Simulation summary

Crystal  Space group  Case  experimental value  Theory  Result
CoMn2Ge2  Amm2  -  -  DFT (r2SCAN)  volume 14.4 Å³/atom
ZnAgPS4  I-4  -  -  DFT-PBEsol  electron effective mass 0.36 m_e
NbS (niobium monosulfide)  R-3m  -  NbS (P-6m2): volume = 15.55 Å³/atom (diffraction)  DFT (r2SCAN)  volume 15.8 Å³/atom
AuGaO3  Pmma  -  -  derived from perturbation theory for the dielectric response (r2SCAN)  birefringence within the layers 0.729
WBa2RaO6  I4/m  -  -  DFT (r2SCAN)  density 7.46 g/cm³; cohesive energy 5.88 eV/atom
WAlB (tungsten aluminum boride)  Cmcm  -  -  PBEsol, quasi-harmonic to first order  mean linear thermal expansion at 300 K by PBEsol 6.8 10⁻⁶/K; mean linear thermal expansion from 300 to 1000 K by PBEsol 8.0 10⁻⁶/K; mean Grüneisen parameter at 300 K by PBEsol 1.68; thermal pressure coefficient at 300 K by PBEsol 4.72 MPa/K
Ni2LuH6  Fm-3m  -  -  DFT (r2SCAN)  density 6.90 g/cm³; cohesive energy 3.44 eV/atom; states at Fermi level 0.154 per eV per atom
TaAcO4  I41/a  -  -  DFT-PBE  formation energy -3.23 eV/atom
TlNaK  Cmcm  -  -  DFT (r2SCAN)  magnetic moment 0.00 μB/atom
ZnTe  F-43m  -3.6% biaxial strain in the (001) plane, other dimensions held  unstrained ZnTe (cubic, F-43m): band gap = 2.2 eV (298 K)  hybrid DFT (HSE06)  calculated smallest direct gap 2.583 eV
BeKBr3  C2/m  -  -  r2SCAN+rVV10  magnetic moment 0.00 μB/atom
3C-silicon carbide  F-43m  -1.2% uniaxial strain along [110]  unstrained SiC (F-43m): volume = 10.35 Å³/atom (diffraction)  MS2  volume 10.2 Å³/atom